Compound & Space group & measured & Theory & Remark & Result \\
\hline
BaMg5Al2 & Immm & - & r²SCAN & - & elastic stiffness C44 12.8 GPa; elastic stiffness C55 35.0 GPa; elastic stiffness C66 36.0 GPa \\
Er(OH)Se & P3m1, #156 & - & r2SCAN+rVV10 & 4f moments left out & magnetization M 0.00 μB per atom \\
Hf$_{15}$Re$_{9}$Ir$_{8}$ & F-43m, #216 & - & r²SCAN & - & V/N 17.1 A^3/atom \\
cubic CeMn3Cr4O12 & Im-3 & - & r2SCAN+U & - & onset of opposite-spin states below the top of the valence band 0.95 eV; CBM offset between the two spin channels 0.94 eV \\
RhSbO$_{4}$ & P2$_{1}$/c, #14 & - & r2SCAN+SOC & - & valence-band spin splitting Δ$_{v}$ 0.00 meV; α (VB spin splitting) 0.00 eV Å; SOC-induced conduction-band spin splitting 0.00 meV; spin-splitting coefficient α for conduction electrons 0.00 eV Å \\
amorphous SiO$_{2}$-Al$_{2}$O$_{3}$-TiO$_{2}$ (19.8 mol% Al$_{2}$O$_{3}$ and 10.8 mol% TiO$_{2}$, balance SiO$_{2}$) & - & - & r2SCAN+rVV10 & a learned potential made the glass & high-frequency dielectric constant 2.46; relative permittivity ε$_{r}$ (static) 5.50 \\
Ca$_{6}$AgGa$_{5}$ & Cmmm, #65 & - & r²SCAN & - & PDOS(E$_{F}$) of calcium 3d orbitals per eV per atom of Ca 0.38; PDOS(E$_{F}$) of silver 4d orbitals per eV per atom of Ag 0.041; PDOS(E$_{F}$) of gallium 4s orbitals per eV per atom of Ga 0.043; PDOS(E$_{F}$) of gallium 4p orbitals per eV per atom of Ga 0.64 \\
LiYbO$_{2}$ & I4$_{1}$/amd, #141 & ordered moment 1.26 μB (for Yb, at 0.27 K, by neutron diffraction, on a polycrystal) & r²SCAN & - & magnetic moment on the ytterbium atom 0.94 Bohr magnetons; magnetic moment on the oxygen atom 0.03 Bohr magnetons \\
Ca5Te4Se & Immm & - & r2SCAN+rVV10 & - & elastic stiffness C44 21.9 GPa; elastic stiffness C55 42.5 GPa; elastic stiffness C66 22.2 GPa \\
LaIrZn$_{11}$ & C2/m, #12 & - & r²SCAN & - & V/N 15.8 A^3/atom \\
RaHgF$_{5}$ & Immm, #71 & - & r²SCAN & - & number of electrons in occupied 5d states per Hg atom 9.5; centre of gravity of the occupied Hg 5d states with respect to the Fermi energy -5.21 eV; number of electrons in occupied 2p states per F atom 5.7; centre of gravity of the occupied F 2p states with respect to the Fermi energy -2.58 eV \\
Y$_{4}$Ni$_{3}$Pt & P4/mmm, #123 & - & OFR2 & - & D(E) averaged from about 0.2 eV below to about 0.2 eV above E$_{F}$ 0.636 states/eV per atom \\